DFT results

Compound; Space group; Case; Method; Remark; Result; observed
Co2SiGe; Cm; -0.8% uniaxial strain along [001]; DFT-r2SCAN; -; cell volume per atom 12 Å³/atom; -
bcc chromium metal; -; (100) surface, top layer Cr, then Cr; DFT-r2SCAN; -; surface formation energy 2.4 J m-2; Cr (Im-3m): mean surface energy = 2.3 J/m² (solid at melting point)
In2Ti6P; P-62m, no. 189; -; MS-PBEl; -; cell volume per atom 18 Å³/atom; -
NdTa7O19; P-6c2; -; DFT-r2SCAN; -; cell volume per atom 12 Å³/atom; volume = 12.38 Å³/atom (diffraction)
Ba2SrTeO6; R-3; -; r2SCAN + SOC; -; "spin splitting of the valence band 0.00 meV; valence-band linear Rashba/Dresselhaus spin-splitting coefficient 0.00 eV Å; conduction band spin-splitting energy 0.00 meV; coefficient α of the linear-in-k spin splitting in the conduction band 0.00 eV Å"; -
TiPuNa2Se4; P2/m, no. 10; -; DFT-r2SCAN; -; net magnetization 0.8 Bohr magnetons per atom; -
SnSc3N; Pm-3m, no. 221; -; DFT-r2SCAN; -; K_0 116 GPa; -
WO5Se; Cc, no. 9; -; DFT-r2SCAN; signs depend on the cell's orientation; "purely electronic Pockels coefficient r33 -0.02 pm/V; purely electronic Pockels coefficient r53 1.78 pm/V; purely electronic Pockels coefficient r11 4.54 pm/V; purely electronic Pockels coefficient r13 0.67 pm/V; purely electronic Pockels coefficient r23 0.10 pm/V; purely electronic Pockels coefficient r31 1.41 pm/V"; -